Ta2TiB6 [R-3m, #166] by PET-OMAD-S (machine-learned potential) => linear CTE α_avg (300 K) 6.812 ppm/°C, Grüneisen parameter at 300 K 1.698, constant-pressure heat capacity at 300 K 145.53 J/(mol K), absolute entropy at 298.15 K 120.33 J/(mol K)
elemental sodium (Na) [Im-3m, #229] by PBEsol (remark: doubtful) => linear CTE α_avg (300 K) 54.84 ppm/°C, Grüneisen parameter at 300 K 1.139, constant-pressure heat capacity at 300 K 26.25 J/(mol K), absolute entropy at 298.15 K 48.72 J/(mol K) [observed: linear thermal expansion coefficient = 71 10⁻⁶/K (298 K, CRC Handbook value), Grüneisen parameter = 1.21, heat capacity = 28.4 J/(mol K) (293 K), standard entropy = 51.21 J/(mol K) (298 K)]
SrCdBiH [P63mc, #186], element: Sr by PET-OMAD, harmonic, at constant volume, on a structure that the potential relaxed and DFT didn't => MLIP harmonic CV(298 K) 85.6 J/(mol K)
In2GaN3 [P-3m1, #164] by PET-OMAD-S (machine-learned potential) => absolute entropy at 298.15 K 142.08 J/(mol K)
Mg4Ag3PdSb4 [P-43m, #215] by PET-OMAD-S (machine-learned potential) => linear CTE α_avg (300 K) 17.76 ppm/°C, Grüneisen parameter at 300 K 1.960, constant-pressure heat capacity at 300 K 296.4 J/(mol K), absolute entropy at 298.15 K 466.1 J/(mol K)
SnSi3 [P3m1] by PBEsol => absolute entropy at 298.15 K 103.80 J/(mol K)
LaFe4Sb12 [Im-3, #204], double counting: fixed, kelvin: 600 by PBEsol+DMFT at 600 K with a fixed double counting, paramagnetic => DMFT spectral gap in the paramagnetic state 0.0 eV, DMFT mass renormalization 1.4, γ per formula unit (DMFT) 65.3 mJ/(mol K²), maximum persistent local moment μ_loc (one Cartesian component, paramagnetic DMFT) 0.4 μ_B, largest instantaneous local magnetic moment along one axis from DMFT 1.71 μ_B [observed: LaFe4Sb12 (Im-3): band gap = 0 eV (a metal, no gap), Sommerfeld coefficient = 122.1 mJ/(mol K²) (at low temperatures, by thermal-relaxation calorimetry, on a polycrystal)]
TiGeO4 [P2/c, #13] by PBEsol, harmonic => ratio of upper to lower edge frequency of the lowest phonon band gap (PBEsol, 1 if no gap) 1, phonon zero-point energy (ZPE) with the PBEsol functional 75.4 meV per atom, vibrational contribution to the entropy at T = 298 K from DFT-PBEsol 90.6 J/(mol K), constant-volume heat capacity at 298 K (PBEsol, harmonic approximation) 108.0 J/(mol K)